formula & symmetry & case & theory & net moment [μB/atom] & measured \\
\hline
CaMn2GeN4 & P21/c & - & r2SCAN & 0.00 & - \\
rhombohedral sodium hexabromorhenate & R-3 & - & r2SCAN+rVV10 & 0.00 & - \\
tetragonal Ni-Pd compound Ni3Pd & I4/mmm & - & LDA & 0.56 & Ni0.75Pd0.25 (alloy, Fm-3m): saturation moment per atom 0.59 μB \\
Ca3Fe3(AsO4)4 & P21/c & - & r2SCAN+U & 0.00 & - \\
triclinic Ni5(SeO3)4Br2 & P-1 & - & r2SCAN+U & 0.00 & - \\
monoclinic Cu2ZnGeTeS3 & Cm & - & r2SCAN & 0.00 & - \\
MnFe8Pt2Ni & Pmm2 & - & HSE06 & 2.55 & - \\
orthorhombic NaTaO3 & Pnma & - & HSE06 & 0.00 & - \\
CaMn3SiGe3O12 & R-3 & on the lattice of CaCu3SiGe3O12 & PBE0 & 0.75 & - \\
iron arsenide & - & slab cut parallel to the (001) plane, roughly 9 Å in thickness, outermost As sites occupied by Sb & HISS & 1.16 & - \\
triclinic AgBi6O4(PO4)4 & P-1 & - & r2SCAN & 0.03 & - \\
tetragonal CaCoCu2O4 (calcium cobalt copper oxide) & P4/mmm & - & optB86b-vdW & 0.19 & - \\
ScAlCr2O6 & R3 & - & r2SCAN+U & 0.60 & - \\
monoclinic Nb-Fe-Pt compound Nb2Fe3Pt4 & C2/m & - & r2SCAN & 0.91 & - \\
monoclinic BiMnSe2Br & C2/m & - & r2SCAN+rVV10 & 0.00 & - \\
tetragonal NiPd2O3 (nickel palladium oxide) & P4_2/mmc & - & r2SCAN+U & 0.00 & - \\
triclinic Mn23FeO32 (manganese iron oxide) & P-1 & - & r2SCAN+U & 0.34 & - \\
triclinic CaCuIrO5 (calcium copper iridium oxide) & P-1 & - & r2SCAN+U & 0.00 & - \\
L21-Ni2TiAl & - & - & PBE0 & 0.17 & - \\
MgSc2Te4 & C2/m & - & HSE06 & 0.00 & - \\
InGa4S7 & Pmn21 & - & r2SCAN+rVV10 & 0.00 & - \\
β-tin monosulfide & Cmcm & - & r2SCAN+rVV10 & 0.00 & - \\
Ag2ZnSiSe3S & Cm & - & HSE06+D3 & 0.00 & - \\
rhombohedral Y3InO6 (yttrium indium oxide) & R-3 & - & HSEsol & 0.00 & - \\
monoclinic WBr2Cl2 & C2/m & - & r2SCAN+U+rVV10 & 0.00 & - \\
monoclinic AgAl2Si2As5 & C2 & - & r2SCAN & 0.00 & - \\
monoclinic Ac3Os2O10 (actinium osmium oxide) & C2/m & - & r2SCAN & 0.00 & - \\
monoclinic Pa8ZrS17 (protactinium zirconium sulfide) & C2/m & - & r2SCAN & 0.38 & - \\
tetragonal Mn5SnO8 (manganese tin oxide) & I-4m2 & - & r2SCAN+U & 0.00 & - \\
KB4CN3 & P63/mmc & - & r2SCAN & 0.00 & - \\
KCuCoCl5 & C2/c & - & r2SCAN+U+rVV10 & 0.00 & - \\
HgZn3Se4 & I-42m & - & r2SCAN & 0.00 & - \\